First-principles data

Q: What does r²SCAN+rVV10 shifted to the HSE06 gap give for C₇H₁₀NO₆P (#2)?
A: The refractive index for 589 nm light polarised at an angle of 47° to the b-axis is 1.52, the refractive index for 589 nm light polarised at an angle of 45° to the b-axis is 1.80 and the refractive index (589 nm, 32° from c) is 1.86.

Task: estimate the r²SCAN+U+rVV10 result for NaW₆CCl₁₈ (#1).
Answer: m_h* at 9° from [1−11] 11 m0 and effective mass of holes at 26° to the ac-plane normal 21 m0

Task: estimate the r²SCAN+rVV10 result for La₃SbAsO (#11) (remark: metallic, and in good metals electrons carry most of the heat).
Answer: bulk modulus divided by modulus of rigidity 1.65, longitudinal wave velocity 4.16 km s⁻¹, sound velocity v_T (shear mode) 2.41 km s⁻¹, Debye-averaged speed of sound 2.67 km s⁻¹, characteristic Debye temperature Θ 257 K and amorphous limit of the lattice thermal conductivity 0.52 W m-1 K-1

Q: What does evGW0@r²SCAN give for Sr₃Ta₂O₈ (#166)?
A: The optical absorption threshold at 10 per micron is 7.264 eV, the spectral reflectance at 589 nm is 8.885 %, the index of refraction n for 589 nm light is 1.849, the extinction coefficient k at 589 nm is 0.000, the index of refraction n for 193 nm light is 2.277 and the extinction coefficient k at 193 nm is 0.017.

Task: estimate the r²SCAN+rVV10 result for F-43m TbNiSb(110) on P42/mnm SnO2(110).
Answer: work per unit area to separate the interface into two free surfaces 1.82 J m-2, shortest interatomic distance across the interface 2.13 angstrom and interface dipole -1.99 eV

Task: estimate the DFT (r2SCAN) result for CaRhIr₂Al₄ (#166).
Answer: Rh–Al nearest-neighbor distance 2.43 angstrom, Ir–Al nearest-neighbor distance 2.51 angstrom and Ca–Al nearest-neighbor distance 3.10 angstrom

Task: estimate the DFT (r2SCAN) result for AcMnIO₆ (#149).
Answer: electron band mass 0.64 m0

Q: What does DFT (r2SCAN) give for Pd₆S (#163) (remark: metallic, and in good metals electrons carry most of the heat)?
A: The bulk modulus divided by modulus of rigidity is 4.85, the longitudinal wave velocity is 4.35 km s⁻¹, the sound velocity v_T (shear mode) is 1.75 km s⁻¹, the Debye-averaged speed of sound is 1.98 km s⁻¹, the characteristic Debye temperature Θ is 237 K and the amorphous limit of the lattice thermal conductivity is 0.71 W m-1 K-1.

Q: What does DFT (r2SCAN) give for AgAu₃ (#139)?
A: The average atomic basin volume of silver from Bader analysis is 15.2 Å^3 and the average atomic basin volume of gold from Bader analysis is 18.2 Å^3.

Task: estimate the DFT (r2SCAN) result for HfFeCoB2 (I-4m2).
Answer: ħω_p 4.67 eV, root-mean-square Fermi velocity 4.02 ×10⁵ m/s, resistivity–mean free path product (ρλ) 10.6 ×10⁻¹⁶ Ω m², ω_p,min 4.03 eV, ω_p,max 5.75 eV and ρ × λ (best axis) 8.27 ×10⁻¹⁶ Ω m²

Task: estimate the DFT (r2SCAN) result for the (100) facet of CeRhSi₃ (#107).
Answer: workfunction 3.89 eV

Task: estimate the r²SCAN + SOC result for Rb2ThBr5Cl (I4mm).
Answer: magnitude of the valence-band spin splitting 11 meV, valence-band spin-splitting coefficient α 0.17 eV Å and conduction-band spin splitting Δ_c 0.00 meV

Q: What does PET-OMAD-S+D3(BJ) (machine-learned potential) give for α-lithium iodate (-0.8% biaxial strain parallel to (0001))?
A: The lowest ω_opt(Γ) (< 0 if imaginary) is 153.9 cm^-1, the directionally averaged lattice thermal conductivity κ_L at 300 K is 3.824 W m-1 K-1, the lattice thermal conductivity perpendicular to the c axis at 300 K is 3.427 W m-1 K-1, the c-axis lattice thermal conductivity at 300 K is 4.617 W m-1 K-1 and the isotropic average of the lattice thermal conductivity tensor at 300 K in the absence of isotopic disorder is 3.830 W m-1 K-1.
When unstrained LiIO3 (P63) is measured, the thermal conductivity is 0.65 W/(m K) (along c, 298 K). When unstrained LiIO3 (α, P63) is measured, the thermal conductivity is 1.27 W/(m K) (single crystal, in the basal plane).

Q: What does DFT (r2SCAN) give for Ti₈Ga₂C₃N₃ (#164)?
A: The elastic stiffness constant C11 is 411 GPa, the elastic stiffness constant C12 is 95.9 GPa, the elastic stiffness constant C13 is 107 GPa, the elastic stiffness constant C33 is 357 GPa, the elastic stiffness constant C44 is 150 GPa and the elastic stiffness constant C14 is 4.4 GPa.

Q: What does DFT (r2SCAN) give for the (01-15) facet of Ba₂CaSi₂O₆ (#166) (BaO-terminated, with SiO₂ beneath)?
A: The perpendicular relaxation of the outermost barium atoms away from the slab's central plane is -0.55 angstrom and the perpendicular relaxation of the outermost oxygen atoms away from the slab's central plane is -0.29 angstrom.

Task: estimate the r²SCAN+rVV10 result for C14H19BF2O3 (P-1).
Answer: heat of formation -0.49 eV atom⁻¹